* HfSnSe4 (P-3m1), (0001) in-plane biaxial strain of -1%: rev-vdW-DF2 (remark: without LO-TO splitting) highest optical phonon frequency at Γ 257 cm-1
* BaSrCuO2Se (I4/mmm), (001) in-plane biaxial strain of +1.5%: DFT-PBEsol (remark: without LO-TO splitting) highest optical phonon frequency at Γ 441 cm-1
* CrV3Se6 (P-1): DFT-r2SCAN (remark: without LO-TO splitting) highest optical phonon frequency at Γ 277 cm-1
* Ba2WInO6 (Fm-3m): PET-MAD-S 1.6 (machine-learned potential) (remark: without LO-TO splitting) highest optical phonon frequency at Γ 708 cm-1
* Zr2SiGeO8 (I-4m2): DFT-r2SCAN (remark: without LO-TO splitting) highest optical phonon frequency at Γ 974 cm-1
* MgCu2O4 (I4_1/a): DFT-r2SCAN (remark: without LO-TO splitting) highest optical phonon frequency at Γ 708 cm-1
* Ca2CdP2 (P3m1): DFT-r2SCAN (remark: without LO-TO splitting) highest optical phonon frequency at Γ 316 cm-1
* Ti3Mo3Ge2Si (P-62m), +2% axial strain along [0001] at fixed cross-section: DFT-r2SCAN (remark: without LO-TO splitting) highest optical phonon frequency at Γ 440 cm-1
* Ta2Ti2GeSi (P4mm): SOGGA (remark: without LO-TO splitting) highest optical phonon frequency at Γ 422 cm-1
* Mg2Be2SSe3 (P3m1): PET-OMAD-S (machine-learned potential) (remark: without LO-TO splitting) highest optical phonon frequency at Γ 580 cm-1
* CoNiHg2 (P4/mmm): HISS (remark: not the ground state; without LO-TO splitting) highest optical phonon frequency at Γ 176 cm-1
* InGa6N4As3 (R3m): PET-OMat-S (machine-learned potential) (remark: without LO-TO splitting) highest optical phonon frequency at Γ 584 cm-1
* wurtzite BP (P63mc), -0.8% uniaxial strain along [11-20]: DFT-PBEsol (remark: without LO-TO splitting) highest optical phonon frequency at Γ 817 cm-1 [expt.: unstrained BP (zinc blende, F-43m): highest zone-centre phonon 794 cm⁻¹ (300 K, Raman scattering)]
* rock-salt SrPo: r²SCAN+rVV10 (remark: without LO-TO splitting) highest optical phonon frequency at Γ 108 cm-1
* Cs3CuF6 (P-1): DFT-PBEsol (remark: without LO-TO splitting) highest optical phonon frequency at Γ 464 cm-1
* NiIn6 (P4/mmm): DFT-PBEsol (remark: without LO-TO splitting) highest optical phonon frequency at Γ 173 cm-1